DFT results

formula	symmetry	theory	result	experimental value
Ce₃Y₅N₈	R3̄m	r2SCAN	bare plasma frequency ω_pl 2.73 eV; square root of the mean-square Fermi velocity 3.59 ×10⁵ m/s; λ × ρ_0 32.3 ×10⁻¹⁶ Ω m²; degree of transport spin polarisation -41 %	-
Ca₃MgCu₂	C2/m	r2SCAN	bare plasma frequency ω_pl 3.54 eV; square root of the mean-square Fermi velocity 4.63 ×10⁵ m/s; λ × ρ_0 19.6 ×10⁻¹⁶ Ω m²; minimum unscreened plasma frequency 3.22 eV; maximum plasma frequency 3.81 eV; electrical resistivity times electron mean free path (ρ·λ) for transport along the best axis 17.9 ×10⁻¹⁶ Ω m²	-
Sr₃MgAl	Cmcm	r2SCAN	bare plasma frequency ω_pl 2.32 eV; square root of the mean-square Fermi velocity 3.26 ×10⁵ m/s; λ × ρ_0 34.0 ×10⁻¹⁶ Ω m²; minimum unscreened plasma frequency 2.18 eV; maximum plasma frequency 2.52 eV; electrical resistivity times electron mean free path (ρ·λ) for transport along the best axis 31.2 ×10⁻¹⁶ Ω m²	-
Nb₁₄WAu	Cmmm	r2SCAN	bare plasma frequency ω_pl 5.19 eV; square root of the mean-square Fermi velocity 4.42 ×10⁵ m/s; λ × ρ_0 8.76 ×10⁻¹⁶ Ω m²; minimum unscreened plasma frequency 4.62 eV; maximum plasma frequency 6.04 eV; electrical resistivity times electron mean free path (ρ·λ) for transport along the best axis 6.59 ×10⁻¹⁶ Ω m²	-
La₂MnPt₆B	R3̄m	r2SCAN	bare plasma frequency ω_pl 2.69 eV; square root of the mean-square Fermi velocity 3.65 ×10⁵ m/s; λ × ρ_0 27.7 ×10⁻¹⁶ Ω m²; minimum unscreened plasma frequency 1.81 eV; maximum plasma frequency 3.03 eV; electrical resistivity times electron mean free path (ρ·λ) for transport along the best axis 22.9 ×10⁻¹⁶ Ω m²	-
La₃RuAl	P1̄	r2SCAN	bare plasma frequency ω_pl 2.06 eV; square root of the mean-square Fermi velocity 2.90 ×10⁵ m/s; λ × ρ_0 37.0 ×10⁻¹⁶ Ω m²; minimum unscreened plasma frequency 1.74 eV; maximum plasma frequency 2.38 eV; electrical resistivity times electron mean free path (ρ·λ) for transport along the best axis 28.6 ×10⁻¹⁶ Ω m²	-
UPt₃	P6₃/mmc	r2SCAN	bare plasma frequency ω_pl 2.92 eV; square root of the mean-square Fermi velocity 2.27 ×10⁵ m/s; λ × ρ_0 16.5 ×10⁻¹⁶ Ω m²; minimum unscreened plasma frequency 2.44 eV; maximum plasma frequency 3.70 eV; electrical resistivity times electron mean free path (ρ·λ) for transport along the best axis 11.9 ×10⁻¹⁶ Ω m²	plasma energy = 2.6 eV (roughly, without the carriers' low-frequency mass enhancement, at 1.2 K, from the optical conductivity's sum rule, on a polycrystal)
Zr₃FeSi₃	C2/m	r2SCAN	bare plasma frequency ω_pl 1.68 eV; square root of the mean-square Fermi velocity 2.08 ×10⁵ m/s; λ × ρ_0 39.6 ×10⁻¹⁶ Ω m²; minimum unscreened plasma frequency 1.63 eV; maximum plasma frequency 1.77 eV; electrical resistivity times electron mean free path (ρ·λ) for transport along the best axis 36.3 ×10⁻¹⁶ Ω m²	-
Ca₂RhGa	P2₁/m	r2SCAN	bare plasma frequency ω_pl 3.53 eV; square root of the mean-square Fermi velocity 4.90 ×10⁵ m/s; λ × ρ_0 21.3 ×10⁻¹⁶ Ω m²; minimum unscreened plasma frequency 2.04 eV; maximum plasma frequency 4.53 eV; electrical resistivity times electron mean free path (ρ·λ) for transport along the best axis 13.4 ×10⁻¹⁶ Ω m²	-